Calculated properties

compound & space group & case & method & remark & result & observed \\
\hline
MnRe₂O₈ (manganese(II) perrhenate) & C2/m & - & r2SCAN+rVV10 & - & ρ 5.82 g/cm3; formation energy with respect to competing phases 14 meV/atom; cohesive energy 5.68 eV/atom & MnRe2O8 (phase not stated): density 5.12 g/cm³ \\
antifluorite rubidium sulphide & Fm-3m & at 8 GPa & GW (G₀W₀@PBE) & - & computed smallest valence-to-conduction band gap at the same k-point 4.697 eV & - \\
hexagonal Fe₃Ge & - & - & r²SCAN & - & v_F (rms) 4.56 10⁵ m/s; majority-minus-minority spin difference in the squared Drude plasma frequency Δ(ω_p²) 15.9 eV² & - \\
LaBiWO₆ & Pc & - & r²SCAN & - & volume per atom 14.0 Å^3/atom & - \\
NaCl-type lutetium monosulfide & - & +0.75% biaxial strain in the (001) plane & GGA-PBEsol & - & ρ_ab (phonon-limited, 300 K) 22.66 micro-ohm cm; c-axis electron-phonon resistivity at 300 K 20.47 micro-ohm cm; electron-phonon coupling parameter 0.746; average distance an electron travels between collisions at 300 K 4.325 nm & - \\
Al₉Ga₁₀In₁₇N₃₆ (25 nm thick) with Na-O defects & - & - & HSE06 with charge correction & - & trap level above the valence band edge 1.092 eV & - \\
NaBS₂O₈ & P-4 & - & r²SCAN & - & net magnetic moment μ 0.00 μ_B/atom & - \\
beta-cristobalite silicon dioxide & I-42d & - & r²SCAN & - & volume per atom 15.0 Å^3/atom & SiO2 (P3221): volume 12.56 Å³/atom (298 K, diffraction) \\
ZrSiS & P4/nmm & - & r²SCAN & - & α_sol (flat surface) 54 %; negative of the ratio of the real to the imaginary part of the permittivity at 633 nm 0.00; R(633 nm) 44 %; luminous transmittance in daylight (10 nm film) 29 %; reflectivity difference ΔR between polarisations at λ = 633 nm 1 points; ratio of the second-largest to the largest principal plasma energy 1 & - \\
CeAuIn & F-43m & - & r²SCAN & - & site magnetic moment (max.) 0.90 μ_B; magnitude of the spin polarisation P at the Fermi energy 0.0 % & - \\
fluorite-type scandium dihydride & - & - & GGA-PBEsol & - & elastic tensor component C44 81.79 GPa; isotropic Poisson ratio (VRH) 0.235; aggregate compressional wave velocity V_P 8.055 km s⁻¹; shear sound speed (polycrystalline) 4.741 km s⁻¹; θ_D from elastic constants 757.5 K & - \\
Cs₇NaPdP & Cmcm & - & r²SCAN & - & formation energy from the elements -0.15 eV/atom & - \\
Sn₂SICl & Pnma & - & r²SCAN & - & net magnetic moment μ 0.00 μ_B/atom & - \\
6H-silicon carbide & - & +1.5% uniaxial strain along [0001] & GGA-PBE & doubtful & electron effective mass m* 0.50 m_0 & unstrained SiC (6H, P63mc): electron mass 0.69 m_e \\
KMgCl3 & Pm-3m & - & PET-OMAD-S (machine-learned potential) & - & lowest ω_opt(Γ) (< 0 if imaginary) 53.55 cm⁻¹ & - \\
nepheline (NaAlSiO₄) & - & - & DD-r2SCANH & - & energy by which the lowest direct gap exceeds the band gap with the DD-r2SCANH functional 0.03 eV & - \\
LiMgCd₃P₃ & Cm & - & r2SCANh & - & net magnetic moment μ 0.00 μ_B/atom & - \\
SrY₂IrPt & Pmmn & - & r2SCAN+rVV10 & - & computed electronic band gap 0.00 eV & - \\
K3Ba3AsP2 & P-62m & - & r²SCAN & - & net magnetic moment μ 0.00 μ_B/atom & - \\
Hf4CN3 & R-3m & - & GGA-PBEsol & - & volume per atom 11.6 Å^3/atom & - \\
IrO2 & P42/mnm & -2.4% biaxial strain in the (001) plane & GGA-PBEsol & - & ρλ along the c-axis 14.23 10⁻¹⁶ Ω m²; E_strained − E_unstrained 19.16 meV/atom; average in-plane stress (σ_xx + σ_yy)/2 (tensile > 0) -12.78 GPa & - \\
CsAgSiCl₆ & P-1 & - & r2SCAN+rVV10 & - & ρ 3.17 g/cm3; formation energy with respect to competing phases 17 meV/atom; cohesive energy 3.34 eV/atom & - \\
Cs2LiOsO6 & Cm & - & r²SCAN & - & site magnetic moment (max.) 0.77 μ_B; J_s 0.00 T; energy of the lowest non-ferromagnetic order relative to the ferromagnetic state 0.0 meV per magnetic atom & - \\
Zr2RuB & P63/mmc & - & PET-MAD-S 1.6 (machine-learned potential) & - & bulk modulus B 139 GPa & - \\
YPd3B2 & P6/mmm & - & r²SCAN & - & formation energy from the elements -0.40 eV/atom & - \\
LaFeTcO₆ & P1 & - & r²SCAN & - & net magnetic moment μ 0.44 μ_B/atom & - \\
FeF₄ (iron tetrafluoride) & P2₁/c & - & r2SCAN+U & - & ρ 3.50 g/cm3 & - \\
Sc₂WAlC₂ & P6₃/mmc & - & r²SCAN & - & formation energy with respect to competing phases 13 meV/atom & - \\
ReO₂N & Cmcm & - & r2SCAN+rVV10 & - & ρ 6.18 g/cm3; formation energy with respect to competing phases 321 meV/atom; cohesive energy 5.58 eV/atom & - \\
ZrTiN2O & Cc & -3% biaxial strain in the (001) plane, other dimensions held & GGA-PBE & - & computed electronic band gap 1.64 eV & - \\
SnSiO₄ & I-4 & -1.2% uniaxial strain along [001] & GGA-PBEsol & - & lowest ω_opt(Γ) (< 0 if imaginary) 121.0 cm⁻¹ & - \\
AlB2-type MgB2 & P6/mmm & - & PET-OMAD-S (machine-learned potential) & without LO-TO splitting & top zone-centre optical mode 748 cm⁻¹ & - \\